DFT results

Q: What does DFT (r2SCAN) give for orthorhombic Mg₃Ni₄As₄ in Immm (remark: metallic, and in good metals electrons carry most of the heat)?
A: The bulk over shear modulus is 2.77, the longitudinal sound speed is 5.28 km/s, the transverse sound speed is 2.61 km/s, the mean sound speed is 2.93 km/s, the Debye temperature is 355 K and the minimum lattice thermal conductivity is 0.97 W/(m K).

Task: estimate the DFT (r2SCAN) result for HfNiSi in F-43m.
Answer: bulk over shear modulus 1.70, longitudinal sound speed 5.65 km/s, transverse sound speed 3.24 km/s, mean sound speed 3.60 km/s, Debye temperature 427 K and minimum lattice thermal conductivity 1.1 W/(m K)

Task: estimate the DFT (r2SCAN) result for hexagonal MgPt₂B in P6₂22 (remark: metallic, and in good metals electrons carry most of the heat).
Answer: bulk over shear modulus 7.34, longitudinal sound speed 4.07 km/s, transverse sound speed 1.38 km/s, mean sound speed 1.57 km/s, Debye temperature 190 K and minimum lattice thermal conductivity 0.63 W/(m K)

Q: What does DFT (r2SCAN) give for tetragonal YMg₇ in I4/mmm (remark: metallic, and in good metals electrons carry most of the heat)?
A: The bulk over shear modulus is 1.87, the longitudinal sound speed is 5.57 km/s, the transverse sound speed is 3.11 km/s, the mean sound speed is 3.47 km/s, the Debye temperature is 358 K and the minimum lattice thermal conductivity is 0.79 W/(m K).

Q: What does DFT (r2SCAN) give for NbAuZn2 in P4/mmm (remark: metallic, and in good metals electrons carry most of the heat)?
A: The bulk over shear modulus is 2.86, the longitudinal sound speed is 4.42 km/s, the transverse sound speed is 2.16 km/s, the mean sound speed is 2.42 km/s, the Debye temperature is 288 K and the minimum lattice thermal conductivity is 0.77 W/(m K).

Task: estimate the r²SCAN+rVV10 result for monoclinic Bi₅S₇ in C2/m (remark: metallic, and in good metals electrons carry most of the heat).
Answer: bulk over shear modulus 3.01, longitudinal sound speed 3.06 km/s, transverse sound speed 1.47 km/s, mean sound speed 1.65 km/s, Debye temperature 167 K and minimum lattice thermal conductivity 0.38 W/(m K)

Q: What does DFT (r2SCAN) give for orthorhombic La₂WN₄ in Fddd?
A: The bulk over shear modulus is 3.24, the longitudinal sound speed is 4.83 km/s, the transverse sound speed is 2.26 km/s, the mean sound speed is 2.54 km/s, the Debye temperature is 294 K and the minimum lattice thermal conductivity is 0.78 W/(m K).

Task: estimate the r²SCAN+U result for ZnIn2CrO6 in P1.
Answer: bulk over shear modulus 2.42, longitudinal sound speed 5.97 km/s, transverse sound speed 3.08 km/s, mean sound speed 3.45 km/s, Debye temperature 458 K and minimum lattice thermal conductivity 1.3 W/(m K)

Q: What does r²SCAN+U give for BaY2NiO5 in Immm?
A: The bulk over shear modulus is 1.89, the longitudinal sound speed is 6.34 km/s, the transverse sound speed is 3.53 km/s, the mean sound speed is 3.93 km/s, the Debye temperature is 490 K and the minimum lattice thermal conductivity is 1.3 W/(m K).
Experiment gives it a Debye temperature of 390 K (calorimetric, low-temperature specific heat).

Task: estimate the DFT (r2SCAN) result for orthorhombic Ca₃Ir₂Ga₃ in Pnma (remark: metallic, and in good metals electrons carry most of the heat).
Answer: bulk over shear modulus 2.81, longitudinal sound speed 4.00 km/s, transverse sound speed 1.97 km/s, mean sound speed 2.21 km/s, Debye temperature 236 K and minimum lattice thermal conductivity 0.57 W/(m K)

Task: estimate the r²SCAN+rVV10 result for TiTe3 in P21/m (remark: metallic, and in good metals electrons carry most of the heat).
Answer: bulk over shear modulus 2.11, longitudinal sound speed 2.94 km/s, transverse sound speed 1.58 km/s, mean sound speed 1.77 km/s, Debye temperature 175 K and minimum lattice thermal conductivity 0.38 W/(m K)

Task: estimate the r²SCAN+rVV10 result for HfSnO3 in R-3.
Answer: bulk over shear modulus 1.62, longitudinal sound speed 3.34 km/s, transverse sound speed 1.95 km/s, mean sound speed 2.16 km/s, Debye temperature 250 K and minimum lattice thermal conductivity 0.61 W/(m K)

Task: estimate the DFT (r2SCAN) result for orthorhombic Tb₂FeC₄ in Ibam (remark: metallic, and in good metals electrons carry most of the heat).
Answer: bulk over shear modulus 2.21, longitudinal sound speed 5.63 km/s, transverse sound speed 2.99 km/s, mean sound speed 3.34 km/s, Debye temperature 423 K and minimum lattice thermal conductivity 1.2 W/(m K)

Task: estimate the DFT (r2SCAN) result for tetragonal IrZnGe in P4/nmm (remark: metallic, and in good metals electrons carry most of the heat).
Answer: bulk over shear modulus 2.26, longitudinal sound speed 4.59 km/s, transverse sound speed 2.42 km/s, mean sound speed 2.70 km/s, Debye temperature 320 K and minimum lattice thermal conductivity 0.83 W/(m K)

Task: estimate the r²SCAN+rVV10 result for CuSbTe in C2/m.
Answer: bulk over shear modulus 2.02, longitudinal sound speed 2.65 km/s, transverse sound speed 1.45 km/s, mean sound speed 1.61 km/s, Debye temperature 158 K and minimum lattice thermal conductivity 0.34 W/(m K)

Q: What does DFT (r2SCAN) give for La3RhIrPdSn3 in P-6 (remark: metallic, and in good metals electrons carry most of the heat)?
A: The bulk over shear modulus is 2.39, the longitudinal sound speed is 4.08 km/s, the transverse sound speed is 2.11 km/s, the mean sound speed is 2.36 km/s, the Debye temperature is 246 K and the minimum lattice thermal conductivity is 0.56 W/(m K).

Q: What does r²SCAN+rVV10 give for triclinic C₂₀H₂₆O₁₆Zn₂ in P1̄?
A: The bulk over shear modulus is 2.77, the longitudinal sound speed is 4.78 km/s, the transverse sound speed is 2.36 km/s, the mean sound speed is 2.65 km/s, the Debye temperature is 382 K and the minimum lattice thermal conductivity is 1.2 W/(m K).

Task: estimate the DFT (r2SCAN) result for cubic Hf₂MnFe in Fm3̄m (remark: metallic, and in good metals electrons carry most of the heat).
Answer: bulk over shear modulus 2.38, longitudinal sound speed 3.57 km/s, transverse sound speed 1.86 km/s, mean sound speed 2.08 km/s, Debye temperature 240 K and minimum lattice thermal conductivity 0.61 W/(m K)

Task: estimate the r²SCAN+rVV10 result for orthorhombic La₃PS₆ in Cmc2₁.
Answer: bulk over shear modulus 2.71, longitudinal sound speed 4.24 km/s, transverse sound speed 2.11 km/s, mean sound speed 2.37 km/s, Debye temperature 235 K and minimum lattice thermal conductivity 0.52 W/(m K)

Task: estimate the DFT (r2SCAN) result for orthorhombic Ti₃NiIr₂In₂Al in Amm2 (remark: metallic, and in good metals electrons carry most of the heat).
Answer: bulk over shear modulus 2.04, longitudinal sound speed 5.30 km/s, transverse sound speed 2.88 km/s, mean sound speed 3.22 km/s, Debye temperature 381 K and minimum lattice thermal conductivity 0.97 W/(m K)

Q: What does DFT (r2SCAN) give for perovskite LaRhO₃?
A: The bulk over shear modulus is 3.01, the longitudinal sound speed is 5.99 km/s, the transverse sound speed is 2.87 km/s, the mean sound speed is 3.23 km/s, the Debye temperature is 414 K and the minimum lattice thermal conductivity is 1.2 W/(m K).

Q: What does r²SCAN+U+rVV10 give for Rb3VCl6 in C2/c?
A: The bulk over shear modulus is 2.12, the longitudinal sound speed is 3.41 km/s, the transverse sound speed is 1.83 km/s, the mean sound speed is 2.05 km/s, the Debye temperature is 200 K and the minimum lattice thermal conductivity is 0.42 W/(m K).

Task: estimate the DFT (r2SCAN) result for monoclinic SrAu₂Al₃ in C2/m (remark: metallic, and in good metals electrons carry most of the heat).
Answer: bulk over shear modulus 2.07, longitudinal sound speed 4.29 km/s, transverse sound speed 2.32 km/s, mean sound speed 2.59 km/s, Debye temperature 283 K and minimum lattice thermal conductivity 0.67 W/(m K)

Q: What does DFT (r2SCAN) give for monoclinic Ca₂HfTiAs₄ in P2/m (remark: metallic, and in good metals electrons carry most of the heat)?
A: The bulk over shear modulus is 1.54, the longitudinal sound speed is 5.05 km/s, the transverse sound speed is 2.98 km/s, the mean sound speed is 3.30 km/s, the Debye temperature is 351 K and the minimum lattice thermal conductivity is 0.78 W/(m K).